According to PBE, Ba2PaHfO6 (space group Fm-3m) has a largest atomic moment of 0.67 μB, a magnetisation of 0.07 T, a size of the spin polarisation at Fermi level of 87 % and a lead of parallel spins over the best other order of 3 meV per magnetic atom.
According to r²SCAN+U, CsMnF6 (space group Pa-3) (remark: the magnetic order is undecided) has a largest atomic moment of 1.81 μB, a magnetisation of 0.17 T and a lead of parallel spins over the best other order of 1 meV per magnetic atom.
At the r²SCAN+U level, Mn2SnO6 (space group C2/m) shows a largest atomic moment of 2.69 μB, a magnetisation of 0.71 T and a lead of parallel spins over the best other order of -0.1 meV per magnetic atom.
According to r2SCAN, LiMnP (space group R-3m) has a largest atomic moment of 3.91 μB, a magnetisation of 0.00 T and a lead of parallel spins over the best other order of -387 meV per magnetic atom.
At the r2SCAN level, Cs3Mn4Co4As7 (space group P4/mmm) shows a largest atomic moment of 3.85 μB, a magnetisation of 0.05 T, a size of the spin polarisation at Fermi level of 10 % and a lead of parallel spins over the best other order of -416 meV per magnetic atom.
At the r2SCAN level, VMn2B4 (space group Immm) shows a largest atomic moment of 2.28 μB, a magnetisation of 0.93 T, a size of the spin polarisation at Fermi level of 20 % and a lead of parallel spins over the best other order of 60 meV per magnetic atom.
According to r²SCAN+U, K2NaNi3O6 (space group P2/m) has a largest atomic moment of 0.86 μB, a magnetisation of 0.00 T and a lead of parallel spins over the best other order of -3 meV per magnetic atom.
At the PBE+U level, MnUO4 (space group Cmmm) shows a largest atomic moment of 4.21 μB, a magnetisation of 0.71 T and a lead of parallel spins over the best other order of 1 meV per magnetic atom.
At the r²SCAN+U level, KFeF4 (space group Cmcm) shows a largest atomic moment of 4.03 μB, a magnetisation of 0.00 T and a lead of parallel spins over the best other order of -96 meV per magnetic atom.
At the r2SCAN level, Ca2NpF8 (space group I4/mmm) (remark: the magnetic order is undecided) shows a largest atomic moment of 2.64 μB, a magnetisation of 0.21 T and a lead of parallel spins over the best other order of 0.0 meV per magnetic atom.
At the r²SCAN+rVV10 level, VOF2 (space group P4/nmm) shows a largest atomic moment of 0.72 μB, a magnetisation of 0.00 T and a lead of parallel spins over the best other order of -35 meV per magnetic atom.
According to r²SCAN+U, Ba3LaCrTc3O12 (space group Pmm2) has a largest atomic moment of 2.33 μB and a magnetisation of 0.00 T.
According to r2SCAN, PdPtBe (space group P4/mmm) (remark: the magnetic order is undecided) has a largest atomic moment of 0.19 μB, a magnetisation of 0.03 T, a size of the spin polarisation at Fermi level of 24 % and a lead of parallel spins over the best other order of 0.0 meV per magnetic atom.
According to r2SCAN, GdNi2B2C (space group I4/mmm) has a largest atomic moment of 6.93 μB, a magnetisation of 1.30 T, a size of the spin polarisation at Fermi level of 6 % and a lead of parallel spins over the best other order of 0.0 meV per magnetic atom. Experiment gives it a saturation moment per atom of 1.2 μB (single crystal, in a saturating field, 1.5 K, extraction magnetometry).
At the r²SCAN+U level, SrCoGe2O6 (space group R3) (remark: the magnetic order is undecided) shows a largest atomic moment of 2.55 μB, a magnetisation of 0.27 T and a lead of parallel spins over the best other order of 0.0 meV per magnetic atom.
According to r2SCAN, BiNiSe2 (space group P4/nmm) (remark: the magnetic order is undecided) has a largest atomic moment of 0.27 μB, a magnetisation of 0.00 T, a size of the spin polarisation at Fermi level of 0.0 % and a lead of parallel spins over the best other order of 0.0 meV per magnetic atom.